Computed values

Crystal  Symmetry  System  measured  Theory  Remark  Result
RaTcH9  P63/mmc  -  -  DFT-r2SCAN  -  E(VB) − E(VB−1) 0.00 eV
trigonal zinc pertechnetate  No. 164  -  -  r²SCAN+rVV10  -  electric field gradient (EFG) V$_{zz}$ at zinc nuclei -0.011 ×10²¹ V/m²; quadrupole asymmetry parameter for zinc 0.00; absolute value of eQV_zz/h at the zinc nucleus 0.034 MHz; highest pure quadrupole resonance frequency of zinc 0.010 MHz; electric field gradient (EFG) V$_{zz}$ at technetium nuclei 1.01 ×10²¹ V/m²; quadrupole asymmetry parameter for technetium 0.00
orthorhombic TbNiAl$_2$  No. 63  -  -  DFT-PBEsol  -  elastic shear modulus 57 GPa; Young modulus 143 GPa
rhombohedral MgScPd$_4$Ga$_2$(10$\bar{1}$0) surface  No. 166  6.4 Å thick  -  SevenNet-0 (machine-learned potential)  -  surface energy γ 1.11 J/m²
Pd5AgZn4  P4/mmm  -  -  DFT-r2SCAN  -  interband imaginary permittivity ε″ at 3 eV 9.1; interband imaginary permittivity ε″ at 5 eV 6.4
tetragonal TaNb$_4$Si$_3$  No. 140  -  -  DFT-r2SCAN  metallic, and in good metals electrons carry most of the heat  Pugh ratio (K/G) 1.78; compressional wave velocity 6.59 km s⁻¹; speed of sound (transverse waves) 3.74 km s⁻¹; mean sound speed 4.15 km s⁻¹; Debye temperature 491 K; minimum lattice thermal conductivity κ$_{min}$ 1.2 W m-1 K-1
hexagonal La$_3$AuGeS$_7$  No. 173  -  -  DFT-r2SCAN  signs depend on the cell's orientation  piezoelectric coefficient e14 -0.08 C m⁻²; piezoelectric coefficient e15 -0.22 C m⁻²; piezoelectric coefficient e31 -0.40 C m⁻²; piezoelectric coefficient e33 0.50 C m⁻²
hexagonal ZrPtGa  No. 190  -  -  DFT-r2SCAN  -  Zr-4d N(E$_F$) per eV per Zr atom 0.61; Pt-5d N(E$_F$) per eV per Pt atom 0.16; Ga-4s N(E$_F$) per eV per Ga atom 0.017; Ga-4p N(E$_F$) per eV per Ga atom 0.18
V3SiC  Pnma  -  -  DFT-r2SCAN  -  bulk elastic modulus 229 GPa
trigonal Hf$_3$ZrS$_2$Se$_6$  No. 156  bromine substituting for sulfur (BrS) (site 1 of 2), site fraction 1/8  -  HSE06+D3(BJ)  doubtful: the run may have ended in a false, metastable or unconverged electronic or spin state  calculated widest DOS gap near the Fermi level E$_F$ 0.578 eV; calculated highest occupied to lowest unoccupied eigenvalue gap 0.000 eV; net spin magnetic moment per cell 0.500 Bohr magnetons; largest on-site spin moment 0.050 Bohr magnetons
tetragonal CsLiCdS$_2$  No. 119  -  -  DFT-HSE06  -  calculated E$_{gap}$ 3.20 eV
BaCuZnSn2  I-4m2  -  -  DFT-r2SCAN  -  interband imaginary permittivity ε″ at 3 eV 14; interband imaginary permittivity ε″ at 5 eV 6.7
SrLa2Zn3  P4/mmm  -  -  r²SCAN+SOC  doubtful: it includes the strain energy of another functional's geometry  heat of formation -0.28 eV/atom
SrCaZn4  Imm2  -  -  DFT-r2SCAN  -  Sr-4d N(E$_F$) per eV per Sr atom 0.80; Ca-3d N(E$_F$) per eV per Ca atom 0.56; Zn-3d N(E$_F$) per eV per Zn atom 0.005
Rb2Hg7  P-3m1  -  -  DFT-r2SCAN  -  plasma frequency 3.5 eV; rms Fermi velocity 0.70 ×10⁶ m/s; N(E$_F$) for both spins 0.30 per eV per atom; dimensionless electron–phonon coupling (EPC) strength λ 0.92; transport electron-phonon coupling constant 0.90; phonon energy at which the cumulative transport electron-phonon coupling reaches half its total 2.7 meV
tetragonal Pd$_6$SbTe$_2$  No. 107  -  -  DFT-r2SCAN  metallic, and in good metals electrons carry most of the heat  Pugh ratio (K/G) 3.96; compressional wave velocity 3.71 km s⁻¹; speed of sound (transverse waves) 1.61 km s⁻¹; mean sound speed 1.82 km s⁻¹; Debye temperature 203 K; minimum lattice thermal conductivity κ$_{min}$ 0.54 W m-1 K-1
triclinic C$_6$H$_{10}$  No. 2  -  -  r²SCAN+rVV10 shifted to the HSE06 gap  -  direct absorption onset at α = 1 μm⁻¹ 5.85 eV; calculated absorption onset relative to the band gap 0.02 eV; direct absorption onset at α = 10 μm⁻¹ 5.88 eV; direct absorption coefficient at 589 nm 0.00 per μm; ideal solar cell efficiency for a 0.5 μm thick absorber with direct absorption only 0.0 %
cubic TiNiRuGa  No. 216  -  -  DFT-r2SCAN  -  average QTAIM charge of Ti 1.42 e; average QTAIM charge of Ni -0.49 e; average QTAIM charge of Ru -1.13 e; average QTAIM charge of Ga 0.19 e
orthorhombic SrSCl  No. 64  -  -  r²SCAN+rVV10  -  crystallographic density D$_x$ 3.33 g/cm³; energy relative to competing phases 79 meV atom⁻¹; atomisation energy per atom 4.33 eV/atom
tetragonal Zn$_4$O$_3$S  No. 121  uniaxial strain ε = -1.6% along [110]  -  DFT-PBEsol  -  electron effective mass m* 0.12 m_e
layered LiCoO2  R-3m  temperature: 300  thermal conductivity = 4 W/(m K) (polycrystal, 280 K, steady-state)  DFT-r2SCAN  -  lattice thermal conductivity along the most conductive direction at room temperature (BTE, r2SCAN) 40.34 W m-1 K-1; κ$_L$ (avg., isotopically pure, 300 K, r2SCAN-BTE) 30.08 W m-1 K-1; four-phonon scattering fraction for heat-carrying modes at room temperature from the Boltzmann transport equation with r2SCAN 15.0 %; phonon mean free path at 50% cumulative lattice thermal conductivity at room temperature (BTE, r2SCAN) 28.4 nm; a-axis lattice thermal conductivity at room temperature (r2SCAN, phonon BTE) 40.34 W m-1 K-1; component of the lattice thermal conductivity tensor along b at room temperature (DFT-r2SCAN, BTE) 40.34 W m-1 K-1
monoclinic La$_2$PdSn$_2$  No. 12  -  -  DFT-r2SCAN  -  total magnetic moment per atom 0.04 Bohr magnetons per atom
Ag4OBrI  I4mm  -  -  SevenNet-l3i5 (machine-learned potential)  -  average volume per atom 22.1 Å^3/atom
tetragonal Ca$_2$Ni$_4$SiP$_3$  No. 99  -  -  DFT-r2SCAN  -  unscreened Drude plasma energy 4.24 eV; minimum principal-axis bare plasma energy ħω_p,min 4.03 eV; energy of the lowest-lying plasmon 16.63 eV; absorptance averaged over the solar spectrum in the opaque limit 48 %; visible light transmission (VLT) through a 10 nm film 42 %; spectral width of the hyperbolic regime 0.00 eV